Calculated properties

chalcopyrite silver gallium selenide by PBEsol → volume 24 Å³ per atom [measured: volume 24.42 Å³/atom (diffraction)]
PtZnGa₂ (space group Cmcm, No. 63) by r²SCAN → volume 16 Å³ per atom
NbCu₂Zn₃ (space group P4/mmm, No. 123) by PET-OMat-S (machine-learned potential) → volume 14 Å³ per atom
manganese sulfide (MnS) (space group I4̄m2, No. 119) by PBEsol → volume 19 Å³ per atom [measured: MnS (F-43m): volume 21.95 Å³/atom (diffraction)]
In₄GeSb₂S (space group I4̄2m, No. 121) by MS1 → volume 32 Å³ per atom
CsSbS6 (space group Pmn21) by r²SCAN+rVV10 → volume 30 Å³ per atom
Cu₂SiTe₃ (space group Cm, No. 8) by PBEsol → volume 25 Å³ per atom
Lu₂NiIrAl₄ (space group Amm2, No. 38), -1.5% biaxial strain in the (010) plane by MACE-MPA-0 (machine-learned potential) → volume 17 Å³ per atom
Mg2GeSiN4 (space group I-4) by LDA → volume 11 Å³ per atom
Zr3Ti2Cu3 (space group Immm) by r²SCAN → volume 17 Å³ per atom
In₄N₃P (space group Cc, No. 9) by PET-MAD-S 1.6 (machine-learned potential) → volume 18 Å³ per atom
SnGe₃Pb₈ (space group P3m1, No. 156) by PET-MAD-S 1.6 (machine-learned potential) → volume 36 Å³ per atom